With DFT-r2SCAN, we obtain for neutral antisite Ta on the Cu sublattice in triclinic Cu$_4$Ta$_5$Ge$_4$ in P-1 (calculated in a cell of 26 atoms) a DOS within ~0.4 eV of E$_F$ of 0.344 states/eV per atom. With DFT-r2SCAN, we obtain for tetragonal ZnCoCa$_2$N in P4/mmm an average imaginary part of the interband relative permittivity (800–2500 nm) of 25. With DFT-r2SCAN, we obtain for Y2(CO3)3 in I213 a maximum phonon frequency of 1610 cm⁻¹, a maximum ω$_{LO}$(Γ) of 1592 cm⁻¹, a ⟨ω$_{ph}$⟩ of 578 cm⁻¹, a Debye temperature from the mean lattice vibrational frequency of 1109 K, a width of the largest phonon bandgap of 339 cm⁻¹ and a zero-point energy of 107.5 meV per atom. Calculations on orthorhombic Hg$_2$MgS$_3$ in Cmc2$_1$ with r²SCAN+rVV10 yield a hole eff. mass (b direction) of 1.0 m₀, an effective hole mass parallel to a of 1.1 m₀ and a c-axis hole effective mass of 1.7 m₀. Calculations on the (331) facet of cubic GaVMn$_2$ in Fm-3m with DFT-r2SCAN yield a surface energy γ of 1.91 J m⁻². With r²SCAN+rVV10, we obtain for CaPo in Fm-3m (at 600 K) a cubic force at classical thermal amplitudes (% of harmonic) of 28, a % of heat-carrying phonon scattering from 4ph processes of 33 and a 100 × κ$_C$/(κ$_P$ + κ$_C$) of 2. With DFT-PBEsol, we obtain for rhombohedral Sn$_3$Bi$_2$Sb$_6$ in R3m a lowest optical phonon frequency at Γ (imaginary shown as negative) of 27.11 cm⁻¹. Calculations on tetragonal Ni$_6$MnCr in P4/mmm with PET-OMat-S (machine-learned potential) yield an elastic constant C$_{44}$ of 132.5 GPa, a ν$_{VRH}$ of 0.276, a v$_L$ (polycrystal) of 6.019 km s⁻¹, a polycrystalline shear wave velocity of 3.346 km s⁻¹ and a θ$_D$ from the mean sound velocity of 496.9 K. With DFT-HSE06, we obtain for a Cd substitutional on Ag in orthorhombic Ag$_2$SrSiS$_4$ in I222 a (+1/0) CTL above the VBM of 1.15 eV, a (+1/0) CTL below the CBM of 0.56 eV, a (0/-1) CTL above the VBM of 1.17 eV and a (0/-1) CTL below the CBM of 0.53 eV. Calculations on triclinic Cu$_3$Mo in P-1 with DFT-r2SCAN yield a formation energy from the elements of 0.05 eV/atom. With r²SCAN+rVV10 with HSE06 band edges, we obtain for a F substitutional on Se in tetragonal CaSrSe$_2$ in P4/nmm (Wyckoff 2c, x = 0.25, y = 0.25, z = 0.38, in the chemical potential limit that most favors the defect) (remark: further charges may be stable) an E$_{form}$ (E$_F$ at midgap) of 0.02 eV. Calculations on LaCuSe2 in P21/c with DFT-r2SCAN yield an elastic stiffness constant C$_{44}$ of 37.3 GPa, an elastic stiffness constant C$_{55}$ of 29.1 GPa, an elastic stiffness constant C$_{66}$ of 42.1 GPa, an elastic stiffness constant C$_{15}$ of 3.5 GPa, an elastic stiffness constant C$_{25}$ of -2.9 GPa and an elastic stiffness constant C$_{35}$ of -1.9 GPa. With DFT-r2SCAN, we obtain for MgMnN2 in R-3m a shortest Mn–N distance of 2.01 Å and a shortest Mg–N distance of 2.16 Å. With DFT-r2SCAN, we obtain for monoclinic NaSbS$_2$ in C2/c (T/K = 300) a cubic force at classical thermal amplitudes (% of harmonic) of 22, a % of heat-carrying phonon scattering from 4ph processes of 11 and a 100 × κ$_C$/(κ$_P$ + κ$_C$) of 15. With r²SCAN with HSE06 band edges, we obtain for the tantalum disilicide/germanium(100) interface an electron Schottky barrier of 0.54 eV and a hole Schottky barrier of 0.11 eV. With DFT-r2SCAN, we obtain for orthorhombic C$_{10}$H$_6$As$_4$O$_4$ in Fmmm ((001) biaxial strain, ε = +2.4%) a calculated energy band gap of 0.00 eV. With DFT-r2SCAN, we obtain for Ag2InSeS2 in Cc (+3% biaxial strain in the (001) plane) a mean atomic volume of 25.6 A^3/atom. Calculations on orthorhombic InZn$_2$Hf$_2$ in Cmmm with DFT-r2SCAN yield a reflectivity (450 nm) of 52 %, a reflectivity (550 nm) of 51 %, a reflectivity (633 nm) of 52 % and a reflectivity (650 nm) of 52 %. Calculations on the (20-1) facet of monoclinic BaLi$_3$Ge$_2$ in C2/m with DFT-r2SCAN yield a surface energy γ of 0.44 J m⁻². Calculations on Na2CaTiO4 in I-42m with DFT-r2SCAN yield a m$_e$* of 0.71 m₀. With DD-RSH-CAM, we obtain for Cl on O's site in CaAlSiO4F in C2/c (site 8f at 0.2 0.43 0.91) a (+1/-1) CTL above the VBM of 7.37 eV and a (+1/-1) CTL below the CBM of 2.25 eV. With DFT-r2SCAN, we obtain for monoclinic SrZrP$_2$O$_8$ in C2/m an elastic shear modulus of 41.8 GPa, a Young's modulus E of 103 GPa, a negative ratio of transverse to axial strain of 0.24, a calculated density of 3.65 g/cm^3, a bulk modulus (K) of 57.5 GPa and a universal anisotropic index of 1.1. Calculations on monoclinic Ni$_3$Sr$_8$N$_8$ in C2/m with DFT-r2SCAN yield a ΔE to next VB (same spin) of 0.00 eV. With DFT-r2SCAN, we obtain for monoclinic AlIn$_2$AsN$_4$ in Pm a calculated energy band gap of 0.30 eV. Calculations on tetragonal zinc thiogallate (100) with an orthorhombic calcium titanate (010) overlayer with r²SCAN+rVV10 yield an interfacial work of separation of 0.346 J m⁻², a shortest film–substrate distance of 2.85 Å and an interface dipole of -0.527 eV. Calculations on orthorhombic AlPbRbTe$_3$ in Cmcm with r²SCAN+rVV10 yield an electric field gradient V$_{zz}$ at Rb of 0.32 ×10²¹ V/m², a (V$_{xx}$ − V$_{yy}$)/V$_{zz}$ at the Rb site of 0.22, a magnitude of the Rb quadrupole coupling constant of 1.05 MHz, a highest Rb NQR frequency of 0.528 MHz, an electric field gradient V$_{zz}$ at Pb of 10.9 ×10²¹ V/m² and a (V$_{xx}$ − V$_{yy}$)/V$_{zz}$ at the Pb site of 0.06. Calculations on layered CoLiO2 (+2.4% uniaxial strain along [1-100]) with DFT-r2SCAN yield a lowest optical phonon frequency at Γ (imaginary shown as negative) of 217.2 cm⁻¹, a mean phonon thermal conductivity κ$_{ph}$ at a temperature of 300 K of 27.38 W m⁻¹ K⁻¹, a κ$_{ph}$(300 K) perpendicular to the c axis of 37.34 W m⁻¹ K⁻¹, a lattice contribution to the c-axis thermal conductivity at room temperature of 7.448 W m⁻¹ K⁻¹ and an isotropic average of the lattice thermal conductivity tensor at room temperature in the absence of isotopic disorder of 27.95 W m⁻¹ K⁻¹. Experiment gives unstrained CoLiO2 (R-3m) a thermal conductivity of 4 W/(m K) (polycrystal, 280 K, steady-state). With HSE06 + spin-orbit coupling, we obtain for mobile holes (h⁺) in palmierite (K$_2$PbS$_2$O$_8$) a largest ratio of power factor to scattering time at room temperature of 18 ×10¹⁰ W/(m K² s), a largest ratio of power factor to scattering time at 600 K of 26 ×10¹⁰ W/(m K² s) and a largest ratio of power factor to scattering time at 900 K of 28 ×10¹⁰ W/(m K² s). Calculations on monoclinic NbTi$_5$C$_5$ in C2/m with DFT-r2SCAN yield a net magnetization of 0.00 μB/atom. With DFT-r2SCAN, we obtain for tetragonal ZnIr$_4$Ca$_2$P$_3$ in P-4m2 a magnitude of the Zn quadrupole coupling constant of 0.371 MHz and a highest Zn NQR frequency of 0.111 MHz. Calculations on triclinic W$_2$MnYO$_8$ in P1 with r²SCAN+U shifted to the HSE06 gap yield a refractive index at 589 nm for light polarized at 40° to b of 2.11, a principal refractive index at 589 nm (41° from a) of 2.39 and a n(589 nm) at 22° from c of 2.45. Calculations on tetragonal Cu$_2$TlCsO$_2$ in P-4m2 with r²SCAN+U yield a mean atomic volume of 22.3 A^3/atom.